| Formula | Space group | System | Method | Remark | Result | lab value |
|---|---|---|---|---|---|---|
| InGaPSb | P3m1 | Ge substituting for Ga, 11.1% Ge | hybrid DFT (HSE06) | - | calculated widest gap near the Fermi level 0.535 eV; calculated gap between filled and empty levels 0.000 eV | - |
| Zr2Nb4Fe7 | R-3m | (10-14) surface | DFT (r2SCAN) | - | surface energy 2.5 J/m² | - |
| Zr4C2SbS | P-6m2 | - | PET-OMat-S (machine-learned potential) | - | volume 17 Å³ per atom | - |
| BaLa2MgO5 | Immm | - | DFT (r2SCAN) | - | gap slope with pressure -13.3 meV/GPa; calculated gap slope with log volume 1.54 eV; calculated least direct gap slope with log volume 1.10 eV; hydrostatic bulk modulus 116 GPa | - |
| Mg2ZnO3 | P-3m1 | O vacancy, site 2d at 1/3 2/3 0.83 | DD-RSH-CAM | further charges may be stable | transition level above valence band (+2/+1) 3.77 eV; transition level below conduction band (+2/+1) 2.95 eV; transition level above valence band (+1/0) 4.21 eV; transition level below conduction band (+1/0) 2.50 eV | - |
| V5Sb(PO4)6 | P1 | - | r²SCAN+U | - | calculated least direct gap 0.31 eV; calculated band gap with spin-orbit coupling 0.30 eV | - |
| Na2CaHgF6 | R3 | - | DFT (r2SCAN) | - | electron density of states mass 0.75 m_e; effective density of conduction states at 300 K 1.6e+19 per cm³; hole mass 13 m_e; hole density of states mass 16 m_e; effective density of valence states at 300 K 1.6e+21 per cm³; distance to the next valence band 0.00 eV | - |
| M-type LuTaO4 | - | - | DFT (r2SCAN) | - | volume 12 Å³ per atom | LuTaO4 (P2/c): volume 11.92 Å³/atom (diffraction) |